Computed values

Task: estimate the r2SCAN result for CaPd2Al5 (space group Immm).
Answer: E above hull 45 meV atom⁻¹, atomization energy per atom 4.18 eV per atom, Fermi-level density of states 0.29 per eV per atom, Sommerfeld parameter γ from the bare DOS at EF 5.52 mJ/(mol K²) and mass per unit volume 4.43 g/cm3

Q: What does r2SCAN give for ordered YMg0.5Zn1.5Ga2 (space group P-4m2)?
A: The E above hull is 48 meV atom⁻¹, the atomization energy per atom is 3.05 eV per atom, the Fermi-level density of states is 0.23 per eV per atom, the Sommerfeld parameter γ from the bare DOS at EF is 2.65 mJ/(mol K²) and the mass per unit volume is 6.03 g/cm3.

Q: What does r2SCAN give for HfZr3Sb4 (space group R3)?
A: The E above hull is 16 meV atom⁻¹, the atomization energy per atom is 4.96 eV per atom, the Fermi-level density of states is 0.42 per eV per atom, the Sommerfeld parameter γ from the bare DOS at EF is 7.84 mJ/(mol K²), the mass per unit volume is 8.61 g/cm3 and the formation energy with SOC is -0.757 eV per atom.

Task: estimate the r2SCAN result for Ti2Ru3Ga (space group P4/mmm).
Answer: E above hull 22 meV atom⁻¹, atomization energy per atom 5.92 eV per atom, Fermi-level density of states 0.41 per eV per atom, Sommerfeld parameter γ from the bare DOS at EF 5.70 mJ/(mol K²) and mass per unit volume 9.21 g/cm3

Task: estimate the r²SCAN+U result for Cu6FeO8 (space group Fm-3m).
Answer: E above hull 80 meV atom⁻¹, Fermi-level density of states 0.01 per eV per atom, Sommerfeld parameter γ from the bare DOS at EF 0.3 mJ/(mol K²) and mass per unit volume 5.05 g/cm3

Task: estimate the r2SCAN result for BaSr4Ca (space group C2/m).
Answer: E above hull 10 meV atom⁻¹, atomization energy per atom 1.88 eV per atom, Fermi-level density of states 0.85 per eV per atom, Sommerfeld parameter γ from the bare DOS at EF 12.06 mJ/(mol K²) and mass per unit volume 2.59 g/cm3

Q: What does r2SCAN give for RuPd2Pt9 (space group P4/mmm)?
A: The E above hull is 9 meV atom⁻¹, the atomization energy per atom is 5.49 eV per atom, the Fermi-level density of states is 1.45 per eV per atom, the Sommerfeld parameter γ from the bare DOS at EF is 41.0 mJ/(mol K²), the mass per unit volume is 18.95 g/cm3 and the formation energy with SOC is -0.017 eV per atom.

Q: What does r2SCAN give for CaPd7Sb2 (space group I4/mmm)?
A: The E above hull is 79 meV atom⁻¹, the atomization energy per atom is 4.07 eV per atom, the Fermi-level density of states is 0.34 per eV per atom, the Sommerfeld parameter γ from the bare DOS at EF is 8.0 mJ/(mol K²), the mass per unit volume is 9.28 g/cm3 and the formation energy with SOC is -0.474 eV per atom.

Task: estimate the r2SCAN result for CaLaCu2Ga2 (space group P-3m1).
Answer: E above hull 55 meV atom⁻¹, atomization energy per atom 3.66 eV per atom, Fermi-level density of states 0.81 per eV per atom, Sommerfeld parameter γ from the bare DOS at EF 11.52 mJ/(mol K²) and mass per unit volume 5.71 g/cm3

Task: estimate the r2SCAN result for IrTe2 (space group C2/m).
Answer: E above hull 0.0 meV atom⁻¹, atomization energy per atom 4.23 eV per atom, Fermi-level density of states 0.17 per eV per atom, Sommerfeld parameter γ from the bare DOS at EF 1.23 mJ/(mol K²), mass per unit volume 10.21 g/cm3 and formation energy with SOC -0.321 eV per atom
When it is measured, the Sommerfeld coefficient is 1.8 mJ/(mol K²) (at low temperatures, from the heat capacity, on a polycrystal). When IrTe2 (P-3m1) is measured, the density is 10.3 g/cm³ (X-ray density).

Q: What does r2SCAN give for CaMgPtSn (space group Cmc21)?
A: The E above hull is 0.0 meV atom⁻¹, the atomization energy per atom is 4.04 eV per atom, the Fermi-level density of states is 0.36 per eV per atom, the Sommerfeld parameter γ from the bare DOS at EF is 3.36 mJ/(mol K²), the mass per unit volume is 7.08 g/cm3 and the formation energy with SOC is -0.840 eV per atom.

Q: What does r²SCAN+U give for Ba3FeSb2O6 (space group C2/m)?
A: The E above hull is 140 meV atom⁻¹, the Fermi-level density of states is 0.19 per eV per atom, the Sommerfeld parameter γ from the bare DOS at EF is 5.4 mJ/(mol K²), the mass per unit volume is 6.42 g/cm3 and the formation energy with SOC is -2.129 eV per atom.

Task: estimate the r2SCAN result for Ni4RhCu3 (space group P2/c).
Answer: E above hull 55 meV atom⁻¹, atomization energy per atom 4.41 eV per atom, Fermi-level density of states 0.84 per eV per atom, Sommerfeld parameter γ from the bare DOS at EF 15.92 mJ/(mol K²) and mass per unit volume 9.66 g/cm3

Task: estimate the r2SCAN result for Hf3Zr3PtBi2 (space group P-62m).
Answer: E above hull 0.0 meV atom⁻¹, atomization energy per atom 5.73 eV per atom, Fermi-level density of states 0.56 per eV per atom, Sommerfeld parameter γ from the bare DOS at EF 11.79 mJ/(mol K²), mass per unit volume 11.74 g/cm3 and formation energy with SOC -0.559 eV per atom

Q: What does r2SCAN give for SrPt3ZnB (space group P6/mmm)?
A: The E above hull is 0.0 meV atom⁻¹, the atomization energy per atom is 5.23 eV per atom, the Fermi-level density of states is 0.28 per eV per atom, the Sommerfeld parameter γ from the bare DOS at EF is 4.02 mJ/(mol K²), the mass per unit volume is 12.67 g/cm3 and the formation energy with SOC is -0.783 eV per atom.

Task: estimate the r2SCAN result for Pd5InGe (space group P4/mmm).
Answer: E above hull 0.0 meV atom⁻¹, atomization energy per atom 4.35 eV per atom, Fermi-level density of states 0.28 per eV per atom, Sommerfeld parameter γ from the bare DOS at EF 4.55 mJ/(mol K²) and mass per unit volume 10.6 g/cm3

Task: estimate the r2SCAN result for Ti4In2BN (space group P-3m1).
Answer: E above hull 67 meV atom⁻¹, atomization energy per atom 5.15 eV per atom, Fermi-level density of states 0.53 per eV per atom, Sommerfeld parameter γ from the bare DOS at EF 9.92 mJ/(mol K²) and mass per unit volume 6.07 g/cm3

Task: estimate the r2SCAN result for V2Fe3Al (space group P4/mmm).
Answer: E above hull 84 meV atom⁻¹, atomization energy per atom 4.62 eV per atom, Fermi-level density of states 0.65 per eV per atom, Sommerfeld parameter γ from the bare DOS at EF 9.24 mJ/(mol K²) and mass per unit volume 6.97 g/cm3

Task: estimate the r2SCAN result for SrNiPuS3 (space group Cmcm).
Answer: E above hull 20 meV atom⁻¹, atomization energy per atom 4.89 eV per atom, Fermi-level density of states 0.51 per eV per atom, Sommerfeld parameter γ from the bare DOS at EF 7.20 mJ/(mol K²), mass per unit volume 6.25 g/cm3 and formation energy with SOC -1.787 eV per atom

Q: What does r²SCAN+rVV10 give for ordered W0.25Mo0.75TeS (space group P-6m2)?
A: The E above hull is 87 meV atom⁻¹, the atomization energy per atom is 4.60 eV per atom, the Fermi-level density of states is 0.10 per eV per atom, the Sommerfeld parameter γ from the bare DOS at EF is 0.69 mJ/(mol K²), the mass per unit volume is 7.14 g/cm3 and the formation energy with SOC is -0.532 eV per atom.

Q: What does r²SCAN+rVV10 give for Rb3Pu3SbSe8 (space group R-3m)?
A: The E above hull is 15 meV atom⁻¹, the atomization energy per atom is 4.04 eV per atom, the Fermi-level density of states is 0.66 per eV per atom, the Sommerfeld parameter γ from the bare DOS at EF is 23.6 mJ/(mol K²), the mass per unit volume is 5.87 g/cm3 and the formation energy with SOC is -1.498 eV per atom.

Q: What does r2SCAN give for YHfGe (space group I4/mmm)?
A: The E above hull is 56 meV atom⁻¹, the atomization energy per atom is 5.51 eV per atom, the Fermi-level density of states is 0.66 per eV per atom, the Sommerfeld parameter γ from the bare DOS at EF is 4.68 mJ/(mol K²), the mass per unit volume is 8.26 g/cm3 and the formation energy with SOC is -0.725 eV per atom.

Task: estimate the r2SCAN result for Sc3VO (space group P4/mmm).
Answer: E above hull 66 meV atom⁻¹, atomization energy per atom 5.14 eV per atom, Fermi-level density of states 0.50 per eV per atom, Sommerfeld parameter γ from the bare DOS at EF 5.95 mJ/(mol K²) and mass per unit volume 3.81 g/cm3

Task: estimate the r2SCAN result for Mg2PtGe2 (space group C2/m).
Answer: E above hull 27 meV atom⁻¹, atomization energy per atom 3.85 eV per atom, Fermi-level density of states 0.27 per eV per atom, Sommerfeld parameter γ from the bare DOS at EF 3.20 mJ/(mol K²), mass per unit volume 7.10 g/cm3 and formation energy with SOC -0.471 eV per atom